Computed values

| compound | symmetry | system | method | remark | result | expt. |
|---|---|---|---|---|---|---|
| CaNb2O6 | Pbcn | temperature: 300 | DFT-HSE06 | - | HSE06 κph(300 K) along the crystallographic c axis from the Peierls–Boltzmann equation 5.58 W m⁻¹ K⁻¹ | - |
| Ca3NCl3 | P21/m | - | DFT-r2SCAN | - | minimum calcium–nitrogen bond distance d_min 2.43 Å; minimum calcium–chlorine bond distance d_min 2.68 Å | - |
| FeCo2InGa3 | C2/m, no. 12 | - | DFT-r2SCAN | doubtful | E_f 0.0 eV per atom | - |
| La2AgAlTe5 | Cmc2_1, no. 36 | - | r²SCAN+rVV10 | - | mean force-constant self-term for Ag 29 N/m; mean force-constant self-term for La 82 N/m; mean force-constant self-term for Al 125 N/m; mean force-constant self-term for Te 88 N/m | - |
| Cu4HfTe4 | I-42m, no. 121 | at 600 K | r²SCAN+rVV10 | - | 50% thermal conductivity accumulation frequency at 100 nm grain size 37 cm-1; 90% thermal conductivity accumulation frequency at 100 nm grain size 68 cm-1 | - |
| tetragonal CsSrCl3 | - | electrons as charge carriers | r²SCAN with spin–orbit coupling | - | max. power factor/τ (Seebeck magnitude ≥ 100 μV/K, T = 300 K) 2.7 ×10¹⁰ W/(m K² s); max. power factor/τ (Seebeck magnitude ≥ 100 μV/K, T = 600 K) 7.5 ×10¹⁰ W/(m K² s); max. power factor/τ (Seebeck magnitude ≥ 100 μV/K, T = 900 K) 18 ×10¹⁰ W/(m K² s) | - |
| La2Fe9Al | Cmmm, no. 65 | - | DFT-r2SCAN | - | La 5d projected DOS at the Fermi level (states/eV per La atom) 0.55; La 4f projected DOS at the Fermi level (states/eV per La atom) 0.073; Fe 3d projected DOS at the Fermi level (states/eV per Fe atom) 0.79; Al 3p projected DOS at the Fermi level (states/eV per Al atom) 0.34 | - |
| Ni2IrInB | P4/mmm, no. 123 | - | DFT-r2SCAN | - | Ni spin moment magnitude (with SOC) 0.25 μ_B | - |
| Ca3Ru4Ge4 | I-43m, no. 217 | - | DFT-r2SCAN | - | elastic constant C11 190 GPa; elastic constant C12 80.7 GPa; elastic constant C44 41.8 GPa | - |
| VMnCoPt | Pmmm | - | DFT-r2SCAN | - | V spin moment magnitude (with SOC) 1.86 μ_B; Mn spin moment magnitude (with SOC) 3.44 μ_B; Co spin moment magnitude (with SOC) 1.55 μ_B; total spin moment (SOC included) 2.81 μB per formula unit | - |
| Mg2PSe | Cm, no. 8 | - | DFT-r2SCAN | - | ΔE_hull 105 meV atom⁻¹; cohesive energy 3.32 eV per atom; mass per unit volume 2.72 g/cm3 | - |
| Sr2BN2Cl | Pnma, no. 62 | - | DFT-r2SCAN | - | first moment of the normalized strontium partial phonon density of states 128 cm-1; first moment of the normalized boron partial phonon density of states 765 cm-1; first moment of the normalized nitrogen partial phonon density of states 499 cm-1; first moment of the normalized chlorine partial phonon density of states 148 cm-1 | - |
| Hf2CN | R-3m, no. 166 | - | DFT-r2SCAN | - | DOS at the Fermi level (SOC included) 0.22 per eV per atom; cohesive energy per atom with spin-orbit coupling (SOC) 7.67 eV per atom | - |
| CsB5O8 | Pnma | - | DFT-r2SCAN | - | ΔE_hull 6 meV atom⁻¹; cohesive energy 6.47 eV per atom; mass per unit volume 3.27 g/cm3 | - |
| TbYCF2 | P3m1, no. 156 | - | DFT-r2SCAN | - | C-site Vzz 0.049 ×10²¹ V/m²; asymmetry parameter η of the C EFG tensor 0.00 | - |
| Ba2Ca(VO)2(PO4)4 | Pc, no. 7 | - | DFT-HSE06 | - | computed electronic band gap 3.3 eV | - |
| Li2AuSn | F-43m, no. 216 | - | DFT-PBEsol | - | net spin moment 0.0 μB/atom | - |
| B7As3Sb4 | R3, no. 146 | -3.6% biaxial strain in the (0001) plane, other dimensions held | GLLB-SC | - | reciprocal of the direction-averaged inverse hole effective mass 0.246 m₀ | - |
| CaPb3Se4 | Cmmm | - | DFT-r2SCAN | - | mean atomic volume 29 Å3/atom | - |
| ErNiB4 | Pbam, no. 55 | - | DFT-r2SCAN | - | Ni-site Vzz 2.98 ×10²¹ V/m²; asymmetry parameter η of the Ni EFG tensor 0.30; unsigned quadrupole coupling constant (QCC) of Ni 11.7 MHz; highest nuclear quadrupole resonance frequency of nickel 5.92 MHz | - |
| CaBe2P2 | P-3m1, no. 164 | - | r²SCAN with spin–orbit coupling | The undoped crystal's own electrons and holes change the coefficient by 10 μV/K or more up to 10¹⁸ per cm³ at 900 K, and the second set's often at heavier doping and lower temperature too. Those values hang on the gap, and on giving electrons and holes the same relaxation time. r2SCAN usually makes a gap too narrow. HSE06 gives these bands a gap of 1.36 eV | S_undoped(600 K) -7 μV K⁻¹; S_undoped(900 K) -25 μV K⁻¹ | - |
| InTa2S6 | P-3m1, no. 164 | - | DFT-r2SCAN | - | ε″ (interband, 0.5 eV) 10; ε″ (interband, 0.75 eV) 8.6; ε″ (interband, 1 eV) 7.1; ε″ (interband, 1.25 eV) 7.5; ε″ (interband, 1.5 eV) 11; ε″ (interband, 2 eV) 8.7 | - |
| K2ReO3 | P6_3/mcm, no. 193 | - | r²SCAN shifted to the HSE06 gap | - | direct absorption onset at α = 1 μm⁻¹ 3.39 eV; computed E_onset − Eg 0.07 eV; direct absorption onset at α = 10 μm⁻¹ 3.40 eV; direct-transition absorption coefficient α(589 nm) 0.00 per μm; η_max of an ideal 0.5 μm thick solar cell (direct transitions only) 1.7 % | - |
| ordered Cr2Ga0.5Al0.5 | P4/mmm, no. 123 | - | DFT-r2SCAN | - | computed electronic band gap 0.0 eV | - |
| HfTa2VC3 | R3m, no. 160 | - | DFT-PBEsol | - | second-order elastic constant C33 372.4 GPa; second-order elastic constant C44 40.13 GPa; Hill-averaged Poisson ratio 0.349; polycrystalline longitudinal sound velocity 5.329 km s⁻¹; polycrystalline shear wave velocity 2.569 km s⁻¹; Debye temperature from elastic constants 376.6 K | - |
| Ag2ZnIn | Fmmm | - | PET-MAD-S 1.6 (machine-learned potential) | - | mean atomic volume 18 Å3/atom | - |
| cubic SrF2 | - | - | HSEsol | - | polycrystalline shear modulus G 36.9 GPa; tensile modulus (isotropic) 95.5 GPa; Poisson's ratio of a randomly oriented polycrystal 0.292; second-order elastic constant C11 132 GPa; second-order elastic constant C12 49.0 GPa; second-order elastic constant C13 49.0 GPa | shear modulus = 34.5 GPa, Young's modulus = 90 GPa, Poisson's ratio = 0.29 (cubic, polycrystal, 293 K), C11 = 124 GPa (single crystal), C12 = 44.63 GPa (single crystal, 300 K) |
| MgAl8 | I4/mmm | - | DFT-HSE06 | - | lowest zone-centre optic mode frequency (negative when imaginary) 150.3 cm-1 | - |
| Ag2Zn2F7 | Fd-3m, no. 227 | - | DFT-r2SCAN | - | reflectivity at 450 nm 3 %; reflectivity at 550 nm 7 %; reflectivity at 633 nm 5 %; reflectivity at 650 nm 5 % | - |
| β-SnSe | Cmcm, no. 63 | electrons as charge carriers | HSE06 with spin–orbit coupling | - | max. power factor/τ (Seebeck magnitude ≥ 100 μV/K, T = 300 K) 5.8 ×10¹⁰ W/(m K² s); max. power factor/τ (Seebeck magnitude ≥ 100 μV/K, T = 600 K) 23 ×10¹⁰ W/(m K² s); max. power factor/τ (Seebeck magnitude ≥ 100 μV/K, T = 900 K) 89 ×10¹⁰ W/(m K² s) | - |
| KAcTe2O8 | C2/m, no. 12 | - | DFT-r2SCAN | - | electron occupation of the 3p subshell per potassium atom 6.0; VBM-referenced center of mass of the occupied K 3p partial DOS -11.33 eV; electron occupation of the 6d subshell per actinium atom 1.0; VBM-referenced center of mass of the occupied Ac 6d partial DOS -2.66 eV; electron occupation of the 5f subshell per actinium atom 0.4; VBM-referenced center of mass of the occupied Ac 5f partial DOS -1.99 eV | - |
| double perovskite Sr2CaTeO6 | - | at 300 K | DFT-r2SCAN | - | lattice contribution to the thermal conductivity 2.7 W m⁻¹ K⁻¹; κ_lat without phonon-isotope scattering 2.7 W m⁻¹ K⁻¹; lattice thermal conductivity at a grain size of 100 nm 2.0 W m⁻¹ K⁻¹; lattice thermal diffusivity αL 1.1 mm²/s; constant-volume volumetric heat capacity ρc_v 2.35 MJ/(m³ K); anharmonic phonon line width in % of frequency (heat-capacity-weighted average) 2.5 | - |